Computed values

formula	space group	case	functional	result	experimental value
NaLiF2	R-3m	-	PBEsol, harmonic	ratio of the lowest phonon gap's upper edge to its lower (1 if there is no gap) by PBEsol 1; zero-point energy by PBEsol 47.5 meV per atom; vibrational entropy at 298 K by PBEsol 92.4 J/(mol K); harmonic heat capacity at 298 K by PBEsol 87.2 J/(mol K)	-
Ba3Rh2O7	#139	double counting: following, kelvin: 600	PBEsol+DMFT at 600 K	magnetic ions' share of the states at the poorer edge of the gap by DMFT, taken as 0 if there is no gap or a wide band sets it 0.0 %; electronic heat capacity coefficient by DMFT 37 mJ/(mol K²)	-
PdAsSe	P213	-	PBEsol	lowest optical phonon at the zone centre (negative if imaginary) 82.05 cm⁻¹; mean linear thermal expansion coefficient at 300 K 8.237 10⁻⁶/K; mean Grüneisen parameter at 300 K 1.338; heat capacity at constant pressure at 300 K 72.54 J/(mol K); entropy at 298.15 K 102.90 J/(mol K)	-
LuRu2Sn	#225	-	PBEsol	mean linear thermal expansion coefficient at 300 K 8.470 10⁻⁶/K; mean Grüneisen parameter at 300 K 1.843; heat capacity at constant pressure at 300 K 99.72 J/(mol K); entropy at 298.15 K 146.80 J/(mol K)	-
zincblende ZnTe	-	under 2 GPa pressure	PET-OMAD-S (machine-learned potential)	mean linear thermal expansion coefficient at 300 K 6.046 10⁻⁶/K; mean Grüneisen parameter at 300 K 0.718; heat capacity at constant pressure at 300 K 48.00 J/(mol K); entropy at 298.15 K 80.36 J/(mol K)	ZnTe (F-43m) at ambient pressure: linear thermal expansion coefficient = 8.2 10⁻⁶/K (300 K); ZnTe (zincblende, F-43m) at ambient pressure: Grüneisen parameter = 0.07 (low-temperature limit, from thermal expansion), heat capacity = 49.7 J/(mol K) (298 K), standard entropy = 77.8 J/(mol K) (298 K)
NaTlI2	#140	element: Tl	PBEsol, harmonic	ratio of the lowest phonon gap's upper edge to its lower (1 if there is no gap) by PBEsol 1.47; zero-point energy by PBEsol 12.5 meV per atom; vibrational entropy at 298 K by PBEsol 234.0 J/(mol K); harmonic heat capacity at 298 K by PBEsol 98.4 J/(mol K); mean frequency of Tl's vibrations by PBEsol 33 cm⁻¹	-
RbKPdP2	Cmcm	element: Rb	r2SCAN+rVV10, harmonic	ratio of the lowest phonon gap's upper edge to its lower (1 if there is no gap) by r2SCAN 1.21; zero-point energy by r2SCAN 29.8 meV per atom; vibrational entropy at 298 K by r2SCAN 191.5 J/(mol K); mean frequency of Rb's vibrations by r2SCAN 65 cm⁻¹; mean force constant of Rb by r2SCAN 23 N/m; root-mean-square displacement of Rb along one axis at 0 K by r2SCAN 0.0579 Å	-
Nb5Si3	I4/mcm	-	PET-MAD corrected by r2SCAN, by thermodynamic integration	melting point 2724 K; heat of fusion by a potential corrected by DFT 408.8 kJ/mol; change of volume on melting by a potential corrected by DFT 7.0 %	melting point = 2450 °C, or 2723 K
UAsN	#129	-	PBEsol, harmonic	ratio of the lowest phonon gap's upper edge to its lower (1 if there is no gap) by PBEsol 1.68; zero-point energy by PBEsol 41.8 meV per atom; vibrational entropy at 298 K by PBEsol 88.2 J/(mol K); harmonic heat capacity at 298 K by PBEsol 66.3 J/(mol K)	-
KSrAs	#194	element: Sr	r2SCAN, harmonic, at constant volume	harmonic heat capacity at 298 K by r2SCAN 72.9 J/(mol K)	-
rocksalt TiC	-	-	PBEsol	mean linear thermal expansion coefficient at 300 K 5.562 10⁻⁶/K; mean Grüneisen parameter at 300 K 1.564; heat capacity at constant pressure at 300 K 34.18 J/(mol K); entropy at 298.15 K 23.80 J/(mol K)	linear thermal expansion coefficient = 7.7 10⁻⁶/K (NaCl type, 298 to 1273 K), heat capacity = 8.04 cal/(mol K) (293 K), standard entropy = 24.7 J/(mol K) (298 K)
β-LiPb	#221	-	PBE	mean linear thermal expansion coefficient at 300 K 29.17 10⁻⁶/K; mean Grüneisen parameter at 300 K 1.614; heat capacity at constant pressure at 300 K 49.72 J/(mol K); entropy at 298.15 K 85.52 J/(mol K)	-
CuScW2O8	#2	-	a learned potential, quasi-harmonic to first order, at constant pressure, on a structure that the potential relaxed and DFT didn't	heat capacity at constant pressure at 300 K by a learned potential 222 J/(mol K)	-
Al3GaAs4	#215	-	PET-OMAD-S (machine-learned potential)	mean linear thermal expansion coefficient at 300 K 4.490 10⁻⁶/K; mean Grüneisen parameter at 300 K 0.548; heat capacity at constant pressure at 300 K 180.00 J/(mol K); entropy at 298.15 K 236.32 J/(mol K)	-
KCu2S2	#139	-	PET-OMAD, quasi-harmonic to first order, at constant pressure (on a structure that the potential relaxed and DFT didn't)	heat capacity at constant pressure at 300 K by a learned potential 120.5 J/(mol K)	-
sphalerite (ZnS)	-	-	PET-OMAD-S (machine-learned potential)	mean linear thermal expansion coefficient at 300 K 6.306 10⁻⁶/K; mean Grüneisen parameter at 300 K 0.738; heat capacity at constant pressure at 300 K 45.22 J/(mol K); entropy at 298.15 K 58.84 J/(mol K)	linear thermal expansion coefficient = 6.5 10⁻⁶/K (polycrystal, CVD, treated at high temperature and pressure), Grüneisen parameter = -0.14 (zincblende, low-temperature limit, from thermal expansion), heat capacity = 46 J/(mol K) (sphalerite), standard entropy = 57.7 J/(mol K) (cubic, 298 K)
hexagonal Y2O2S	#164	-	PBEsol	entropy at 298.15 K 108.75 J/(mol K)	-
HfOsGe	#62	element: Ge	a learned potential, harmonic, on a structure that the potential relaxed and DFT didn't	ratio of the lowest phonon gap's upper edge to its lower (1 if there is no gap) by a learned potential 1.25; zero-point energy by a learned potential 30.0 meV per atom; vibrational entropy at 298 K by a learned potential 103.8 J/(mol K); mean frequency of Ge's vibrations by a learned potential 227 cm⁻¹; root-mean-square displacement of Ge along one axis at 298 K by a learned potential 0.065 Å	-
NaVF3	Pnma	-	harmonic phonons (r2SCAN+U, with PBEsol+U's Born charges)	ratio of the lowest phonon gap's upper edge to its lower (1 if there is no gap) by r2SCAN+U 1.02; zero-point energy by r2SCAN+U 47.7 meV per atom; vibrational entropy at 298 K by r2SCAN+U 124.5 J/(mol K); harmonic heat capacity at 298 K by r2SCAN+U 108.0 J/(mol K)	-
ScGaN2	#166	-	PBEsol	lowest optical phonon at the zone centre (negative if imaginary) 134.7 cm⁻¹; mean linear thermal expansion coefficient at 300 K 9.786 10⁻⁶/K; thermal expansion coefficient across the c axis at 300 K 9.351 10⁻⁶/K; thermal expansion coefficient along the c axis at 300 K 10.66 10⁻⁶/K; mean Grüneisen parameter at 300 K 2.053; heat capacity at constant pressure at 300 K 79.12 J/(mol K)	-
KBaAlF6	#156	-	PBEsol, harmonic, at constant volume	harmonic heat capacity at 298 K by PBEsol 190.8 J/(mol K)	-
K3Ca2La3S8	#166	element: Ca	r2SCAN, harmonic	ratio of the lowest phonon gap's upper edge to its lower (1 if there is no gap) by r2SCAN 1; zero-point energy by r2SCAN 30.0 meV per atom; vibrational entropy at 298 K by r2SCAN 544 J/(mol K); mean frequency of Ca's vibrations by r2SCAN 135 cm⁻¹; mean force constant of Ca by r2SCAN 47 N/m; root-mean-square displacement of Ca along one axis at 0 K by r2SCAN 0.0585 Å	-
CuInSi4As4	#1	temperature: 300	self-consistent phonons (a learned potential corrected by r2SCAN, on DFT's structure as the potential relaxed it when warm)	vibrational free energy at 300 K by SCPH in a potential corrected to r2SCAN -1.5 meV per atom; vibrational entropy at 300 K by SCPH in a potential corrected to r2SCAN 285 J/(mol K); temperature from which it is stable by SCPH in a potential corrected to r2SCAN 0.0 K; anharmonicity σ, without zero-point motion, at 300 K by SCPH in a potential corrected to r2SCAN 0.18	-
wurtzite InP	#186	-	PBEsol	lowest optical phonon at the zone centre (negative if imaginary) 52.03 cm⁻¹; mean linear thermal expansion coefficient at 300 K 4.241 10⁻⁶/K; thermal expansion coefficient across the c axis at 300 K 4.147 10⁻⁶/K; thermal expansion coefficient along the c axis at 300 K 4.431 10⁻⁶/K; mean Grüneisen parameter at 300 K 0.571; heat capacity at constant pressure at 300 K 45.32 J/(mol K)	InP (F-43m): linear thermal expansion coefficient = 4.75 10⁻⁶/K (288 to 923 K), linear thermal expansion coefficient = 4.5 10⁻⁶/K (300 K), Grüneisen parameter = 0.6 (high-temperature value, thermal expansion), heat capacity = 45.8 J/(mol K); InP (sphalerite, F-43m): linear thermal expansion coefficient = 4.6 10⁻⁶/K (300 K)